DFT results

* Li<sub>5</sub>Sn<sub>2</sub> (R-3m): DFT (LDA) average volume per atom 16.8 Å³ per atom [experiment: volume = 18.37 Å³/atom (diffraction)]
* zinc-blende GaP (F-43m): PET-OMat-S (machine-learned potential) average volume per atom 20.9 Å³ per atom [experiment: volume = 20.24 Å³/atom (diffraction)]
* TlLaBr<sub>6</sub> (R3): r2SCAN+rVV10 average volume per atom 34.9 Å³ per atom
* Na<sub>2</sub>O (Fm-3m), at 2.5 GPa: DFT (r2SCAN) average volume per atom 13.4 Å³ per atom [experiment: Na2O (Fm-3m) at ambient pressure: volume = 14.25 Å³/atom (diffraction)]
* NaCl-type ScC: DFT (r2SCAN) average volume per atom 12.8 Å³ per atom
* NdCdOBr<sub>3</sub> (P-3m1): DFT (r2SCAN) average volume per atom 27.2 Å³ per atom
* TbBi2O4Br (P4/mmm): r2SCAN+rVV10 average volume per atom 17.2 Å³ per atom [experiment: volume = 17.27 Å³/atom (diffraction)]
* BaAu<sub>2</sub>Bi<sub>2</sub> (Cmmm): DFT (PBE) average volume per atom 29.4 Å³ per atom
* Li5B3O4F6 (P1): DFT (r2SCAN) average volume per atom 8.5 Å³ per atom
* Sn<sub>3</sub>Bi<sub>2</sub>Sb<sub>6</sub> (R-3m): r2SCAN+rVV10 average volume per atom 30.7 Å³ per atom
* DyRu₃B₂ (P6/mmm): DFT (r2SCAN) average volume per atom 13.0 Å³ per atom [experiment: volume = 13.08 Å³/atom (diffraction)]
* Si<sub>31</sub>Bi (I-43m): DFT (r2SCAN) average volume per atom 20.6 Å³ per atom
* LiOs2Si2 (I4/mmm): DFT (r2SCAN) average volume per atom 15.8 Å³ per atom
* ordered PtGe<sub>0.5</sub>Si<sub>0.5</sub>Te (P2<sub>1</sub>): DFT (r2SCAN) average volume per atom 20.3 Å³ per atom
* CoCuAl<sub>2</sub> (Fm-3m): DFT (PBE) average volume per atom 12.5 Å³ per atom
* scheelite-type NaIO4 (I41/a): DFT (r2SCAN) average volume per atom 13.9 Å³ per atom [experiment: volume = 14.18 Å³/atom (diffraction)]